Calculated properties

At the r²SCAN+rVV10 level, rocksalt scandium bismuthide (space group Fm-3m) shows a volume per atom of 27 Å^3/atom.
According to DFT (PBE), ZrTi2N3I3 (space group Pmm2) has a heat of formation of -1.2 eV/atom.
At the DFT (PBE) level, CdV2O4 (space group Fd-3m) shows a theoretical smallest direct gap of 0.16 eV.
At the DFT (PBE) level, Na$_{11}$Zn$_{4}$As$_{3}$ (space group P-6m2) shows a density of 2.69 g/cm³, a signed distance to the hull of all other phases (positive above) of 42 meV per atom, a cohesive energy of 1.66 eV/atom and a N(E$_{F}$) of 0.13 per eV per atom.
According to r2SCAN meta-GGA, Ti$_{2}$IrCuSn$_{2}$ (space group I-42d) has a density of 8.65 g/cm³, a signed distance to the hull of all other phases (positive above) of -51 meV per atom and a cohesive energy of 5.00 eV/atom.
At the r2SCAN meta-GGA level, C14 Laves phase Na$_{2}$Ba shows a heat of formation of 0.0 eV/atom.
According to r²SCANh, CuGaGeS$_{4}$ (space group I-4) has a theoretical smallest direct gap of 2.80 eV, a density of 3.88 g/cm³ and a signed distance to the hull of all other phases (positive above) of 2 meV per atom. Experimentally, CuGaGeS4 (tetragonal) has a density of 3.83 g/cm³ (directly measured).
At the DFT (PBEsol) level, Li$_{3}$IrPd$_{2}$ (space group P-6m2) shows a density of 8.87 g/cm³ and a N(E$_{F}$) of 0.45 per eV per atom.
According to DFT (PBE), Sr$_{2}$TiSnO$_{6}$ (space group I4/m) (at 4 GPa) has a lowest ω$_{opt}$(Γ) (< 0 if imaginary) of -39.42 1/cm, a one-third of the trace of the high-frequency dielectric tensor of 4.945, a directionally averaged long-wavelength refractive index of 2.224 and a Δn (n$_{e}$ − n$_{o}$) of 0.019.
At the DFT (PBE) level, a neutral arsenic vacancy (next to 6 Hf and 3 Ru) in Hf$_{3}$Ru$_{3}$BiAs$_{2}$ (space group P3) (27 atoms/cell) shows a N(E) within ~0.4 eV of E$_{F}$ of 0.475 states/eV per atom.
According to DFT (PBE), cubic magnesium silicide has a volume per atom of 21 Å^3/atom. When it is measured, the volume is 21.22 Å³/atom (diffraction).
At the r2SCAN meta-GGA level, SnGeTe$_{2}$ (space group P4/mmm) (ε$_{biax}$ = +3% in the (001) plane) shows a lattice parameter a of 4.503 Å, a c of 6.175 Å, a density of 5.922 g/cm³, a nearest-neighbor distance averaged over all atoms of 3.088 Å, a minimum first-shell coordination distance d$_{min}$ of Te of 3.088 Å and a longest Te–neighbour distance in the first coordination sphere of 3.184 Å.
According to r²SCAN+D4, sulfur tetrafluoride (space group Fdd2) has a density of 2.36 g/cm³ and a signed distance to the hull of all other phases (positive above) of 62 meV per atom.
According to DFT (PBEsol), SrZn$_{2}$Sb$_{2}$ (space group P-3m1) (ε$_{biax}$ = +4.5% in the (0001) plane) has an energy relative to the unstrained structure of 30.20 meV per atom and an average in-plane stress (tensile positive) of 3.627 GPa.
At the DFT (PBE) level, LaPtAl$_{2}$ (space group Cmcm) shows a volume per atom of 21 Å^3/atom.
At the r2SCAN meta-GGA level, K$_{3}$Au$_{3}$Sb$_{2}$ (space group R-3m) shows an ε$_{∞}$ of 9.83.